First-principles data

We ran r2SCAN on tetragonal BaPd2SnAs (space group I4/mmm) and found that its interband ε2 at 3 eV is 5.6 and its interband ε2 at 5 eV is 6.3. When Ni on Cu's site in CuAlCl4 (space group P-42c) is calculated with r²SCAN with HSE06 band edges, the no. of unpaired e⁻ (charge +1) is 2, the no. of unpaired e⁻ (charge 0) is 1 and the no. of unpaired e⁻ (charge -1) is 0.00. When monoclinic ordered Ba0.25Sr0.75HgIn (space group Pm) is calculated with PET-OMat-S (machine-learned potential), the enthalpy of formation is -0.5 eV per atom. When In2Ga2S5Se (space group C2) (-4.5% uniaxial strain along [100]) is calculated with MACE-MPA-0 (machine-learned potential), the lowest optical phonon frequency at Γ (imaginary shown as negative) is 38.89 cm-1. We ran r2SCAN on monoclinic Ta2TiO6 (space group C2/m) (C2/m chemical order, 67% hetero-pairs) and found that its electronic density of states near the Fermi level (within about 0.4 eV) is 0.370 states/eV per atom, its spin polarisation near the Fermi level is 38.59 % and its maximum spin magnetic moment on a single atom is 1.040 μB. We ran r²SCAN+rVV10 on a film of TaN(11-20) (P-62m) on ScNiBi(100) and found that its shortest distance across the interface is 1.86 Å. When hexagonal CePd2Zn3 (space group P6/mmm) (in the unit cell of CeFe2Zn3) is calculated with r2SCAN, the net magnetization is 0.2 μB per atom. We ran r2SCAN on Cd4TeS3 (space group R3m) and found that its shear modulus μ is 16 GPa and its E is 44 GPa. When monoclinic Tl2ZnB2O5 (space group C2) is calculated with r2SCAN, the net magnetization is 0.0 μB per atom. We ran HSE06 on tetragonal Ra3In2O5Br2 (space group I4/mmm) and found that its calculated smallest direct gap is 3.01 eV, its bandgap calculated with spin–orbit coupling (SOC) is 2.38 eV and its calculated direct gap Eg,dir with spin-orbit coupling included is 2.82 eV. We ran r2SCAN on monoclinic Mg2SnPbS2Se2 (space group Cm) and found that its lowest optical phonon frequency at Γ (imaginary shown as negative) is 37.78 cm-1, its average high-frequency dielectric constant is 9.003 and its long-wavelength index of refraction (isotropic average) is 3.001. When CaB6 (Pm-3m) is measured, the band gap is 1.15 eV (cubic hexaboride, single crystal, ARPES combined with RIXS and x-ray absorption). We ran optB88-vdW on CaB6 (space group Pm-3m) and found that its calculated band gap is 0.0 eV. We ran r2SCAN on hexagonal CaZnSi (space group P63/mmc) and found that its lightness (L*) is 77, its CIELAB a* (+ red, − green) is -8, its b* coordinate in CIELAB colour space is 16 and its C* is 17. When the TaRh3/SiGe(110) interface is calculated with r2SCAN, the interfacial energy γ is -0.39 J m-2. We ran optB86b-vdW on RbReF6 (space group R-3m) (remark: doubtful: it includes the strain energy of another functional's geometry) and found that its enthalpy of formation is -2.4 eV per atom. We ran r2SCAN on Li3Ga (space group Fm-3m) (on the lattice of Li3Au) (remark: doubtful: two programs disagree under PBEsol) and found that its electrical resistivity at 300 K is 13 uOhm cm. We ran r2SCAN on LuMo5 (space group P4/mmm) (-0.5% uniaxial strain along [100]) and found that its electronic density of states near the Fermi level (within about 0.2 eV) is 0.727 states/eV per atom, its strain-induced change in total energy is 0.425 meV/atom and its stress along the uniaxial loading direction (positive for tension) is -1.508 GPa. We ran HSE06+BSE on BaNiO3 (space group P63mc) (+2% biaxial strain in the (10-10) plane) and found that its lowest bright exciton energy is 2.668 eV. When Se on Cd's site in HgCd3Se4 (space group Pmn21) (site 2a at 0 0.83 0.5) is calculated with r²SCAN+rVV10 with HSE06 band edges, the zero-phonon line energy E_ZPL for capture of an electron by the defect with charge +1 is 0.73 eV, the dFC (electron capture, initial charge state +1) is 0.53 eV, the ⟨ħω⟩ (e⁻ capture, initial q = +1) is 16 meV and the classical activation energy for non-radiative electron capture by a centre of charge +1 is 0.02 eV. We ran r2SCAN on tetragonal BeHgGe2P4 (space group I-4) and found that its lowest optical phonon frequency at Γ (imaginary shown as negative) is 76.38 cm-1. We ran r²SCAN+rVV10 shifted to the HSE06 gap on triclinic C15H13ClN4O (space group P-1) and found that its n(0) is 1.79, its electronic dielectric constant is 3.19, its index of refraction at 589 nm is 1.84, its double refraction at long wavelengths is 0.466, its birefringence at a wavelength of 589 nm is 0.533 and its Abbe no. is 21. We ran r²SCAN + SOC on Ga2AlTe3 (space group C2/m) and found that its spin-orbit-induced spin splitting in the valence band is 0.00 meV, its coefficient α of the SOC-induced valence-band spin splitting is 0.00 eV Å, its conduction-electron spin splitting is 0.00 meV and its conduction-band spin-splitting coefficient α is 0.00 eV Å. We ran r²SCAN+U+rVV10 on K3Na3MnCl8 (space group R-3m) and found that its ab-plane effective electron mass is 0.46 mₑ and its electron effective mass along [001] is 0.45 mₑ. We ran r²SCAN+SOC on Cd replacing Ga (CdGa) in tetragonal Hf4ZnGa (space group P4/mcc) (1-in-4 replacement) and found that its electronic density of states near the Fermi level (within about 0.4 eV) is 0.953 states/eV per atom.